Simulation summary

[r²SCAN] BNbPd [Cmcm]: Nb 4d contribution to N(E_F) in states per eV per Nb atom = 0.85, Pd 4d contribution to N(E_F) in states per eV per Pd atom = 0.28, B 2p contribution to N(E_F) in states per eV per B atom = 0.081
[r²SCAN] NiPtSn2Zr2 [Pm]: number of electrons in occupied 4d states per Zr atom = 3.0, normalized first moment of the occupied Zr 4d projected density of states about the VBM = -2.10 eV, number of electrons in occupied 3d states per Ni atom = 8.8, normalized first moment of the occupied Ni 3d projected density of states about the VBM = -2.05 eV, number of electrons in occupied 5d states per Pt atom = 8.9, normalized first moment of the occupied Pt 5d projected density of states about the VBM = -3.90 eV
[r²SCAN] O5SrTi2 [C2] (remark: signs depend on the cell's orientation): Pockels coefficient r22 = 16.1 pm/V, Pockels coefficient r43 = 11.7 pm/V, Pockels coefficient r32 = 3.83 pm/V, Pockels coefficient r12 = 3.51 pm/V, Pockels coefficient r63 = 3.37 pm/V, Pockels coefficient r61 = 1.94 pm/V
[r2SCAN+U] CaMnO8P2 [C2/m] (remark: has imaginary modes): most imaginary phonon frequency = -71 1/cm, phonon cutoff frequency = 1203 1/cm
[HSE06+D3(BJ)] 1T-SiTe2, ε = +2.4% along [1-100], all other strain components zero: avg. Fermi velocity v_F = 4.968 10⁵ m/s, total energy per atom referenced to zero strain = 3.929 meV atom⁻¹, σ_uniaxial (tensile > 0) = 2.143 GPa
[r²SCAN] B2Ni3Rh [C2/m]: plasma frequency = 4.04 eV, Fermi velocity v_F (rms) = 4.13 ×10⁵ m/s, resistivity–mean free path product (ρλ) = 13.4 ×10⁻¹⁶ Ω m², ω_p,min = 3.62 eV, maximum Drude plasma frequency = 4.36 eV, electrical resistivity times electron mean free path (ρ·λ) for transport along the best axis = 12.4 ×10⁻¹⁶ Ω m²
[r2SCAN+rVV10 shifted to the HSE06 gap] LaPSe4 [P2_1/m]: long-wavelength limit of the optical refractive index n_∞ = 2.52, electronic part of the relative permittivity (ε_el) = 6.33, index of refraction n for 589 nm light = 2.73, long-wavelength Δn = 0.167, refractive-index anisotropy at 589 nm = 0.228, direct-transition absorption onset at α = 1 × 10⁴ cm⁻¹ = 2.59 eV
[r²SCAN] BaPdPtGa2 [I-4m2]: calculated energy gap = 0.00 eV
[r²SCAN] LaRh4O8 [C2/m]: transport spin polarization P_t = -100 %
[r²SCAN] Ag6BrF7 [R3]: calculated minimum direct band gap = 0.16 eV
[r2SCAN+rVV10] amorphous Si35.7Ba2.7O37N24.7 (remark: a learned potential made the glass): harmonic phonon specific heat at 500 K = 0.847 kJ/(kg K), harmonic phonon specific heat at 600 K = 0.905 kJ/(kg K)
[r2SCAN+D3(BJ)] ordered GaTe0.5Se0.5 [P-1]: calculated largest spacing between adjacent energy levels near the Fermi level = 0.616 eV, calculated gap between the highest occupied and lowest unoccupied levels = 0.616 eV; vs expt.: GaTe0.5Se0.5 (alloy, monoclinic, C2/m): band gap = 1.8 eV (nanostructure, photoluminescence)
[HSE] β-Ga2O3, Ge_Ga–Si_Ga complex (remark: shallow levels aren't counted): stable charge state for all Fermi levels in the gap = 2 e
[r2SCAN with HSE06 band edges] Cd2OSe [I-42d], Se on Cd's site (remark: further charges may be stable): E_ZPL (hole capture, initial charge +1) = 0.45 eV, relaxation energy for hole capture in charge state +1 = 0.55 eV, avg. phonon energy (h⁺ capture at q = +1) = 18 meV, lower-bound estimate of the Huang–Rhys parameter S for hole trapping in charge state +1 = 30.7, classical barrier for nonradiative hole capture in charge state +1 = 0.00 eV
[r2SCAN+rVV10] K3P2 [C2/c]: cell volume per atom = 29.3 Å^3/atom
[r2SCAN+U] CrCuO4 [C2/c]: volumetric mass density = 4.08 g/cm³, ΔE vs. competing phases = -40 meV atom⁻¹
[r²SCAN] MnFeCuGe2 [Pmma], (001) surface, ending in 2 Cu over Fe and, on the other side, ending in Fe over Ge: mean E_surf = 1.36 J/m^2, directionally averaged mean tensile surface stress f = -0.2 N/m
[r2SCAN+rVV10] BaPdSiSr [R3m]: average Ba Bader charge = 0.94 e, average Sr Bader charge = 0.92 e, average Pd Bader charge = -1.13 e, average Si Bader charge = -0.73 e
[r²SCAN] Na3PbF6 [R3]: m* of holes parallel to the (001) plane = 7.5 m_e, hole effective mass along the c axis = 5.8 m_e
[r²SCAN] LaO(NO3) [Pmmn]: magnetic moment per atom = 0.00 μB/atom
[r2SCAN+rVV10, from the optical spectrum] STeTi [P3m1]: plasma frequency ω_p of the free electrons = 1.68 eV
[r²SCAN] Li3Ta7O19 [P63/m]: enthalpy of formation = -2.96 eV per atom
[MS2] GeO4Ti [I4_1/a] (remark: doubtful): hole effective mass (harmonic mean over directions) = 2.835 m_e
[AM05] Hf2Cu2Si2AsP [P4mm]: cell volume per atom = 14.9 Å^3/atom
[MACE-MPA-0 (machine-learned potential)] As4Ba3Zn2 [C2/m], using the Ba3Zn2P4 cell parameters (remark: without LO-TO splitting): highest optical phonon frequency at Γ = 246 1/cm
[r²SCAN] Au3TaZn2 [P4/mmm]: resistivity × MFP, worst axis = 17.8 ×10⁻¹⁶ Ω m²
[GGA-PBEsol] FeSbV [F-43m], under uniaxial strain of +1% in the [001] direction: lowest q = 0 optical phonon frequency ν_opt (minus sign if imaginary) = 211.3 1/cm, mean phonon thermal conductivity κ_ph at a temperature of 300 K = 22.63 W/mK, phonon thermal conductivity perpendicular to the c-axis at 300 K = 22.79 W/mK, lattice thermal conductivity κ_L along c at 300 K = 22.31 W/mK, average κ_L at 300 K (isotopically pure) = 22.83 W/mK; vs expt.: unstrained FeSbV (F-43m): thermal conductivity = 13 W/(m K) (300 K); unstrained FeSbV (half-Heusler, F-43m): thermal conductivity = 13 W/(m K) (298 K)
[HSE] ordered HgTe0.5S0.5 [I-42d]: calculated energy gap = 0.00 eV
[r²SCAN] NiPdSe [Pnma]: bare conduction-electron plasma energy E_p = 3.41 eV, minimum unscreened plasma energy over polarizations = 2.89 eV, position of the lowest plasmon resonance = 17.50 eV, plasmonic figure of merit −ε′/ε″ at 633 nm = 0.34, absorptance averaged over the solar spectrum in the opaque limit = 40 %, T_vis of a 10 nm film = 31 %
[r2SCAN+rVV10] EuK4P2S8 [Ibam]: average Bader volume of K = 21.3 Å3, average Bader volume of Eu = 20.3 Å3, average Bader volume of P = 9.9 Å3, average Bader volume of S = 31.8 Å3
[r2SCAN+rVV10] Li2PaSe3 [Immm]: maximum local spin magnetic moment μ_spin within a sphere = 0.98 Bohr magnetons
[HSE] AsErOZn [P4/nmm]: electronic part of the relative permittivity (ε_el) = 8.58, index of refraction (n) = 2.93, double refraction = 0.432, below-bandgap Fresnel reflectance = 0.241, α_e = 11.5 Å³ per formula unit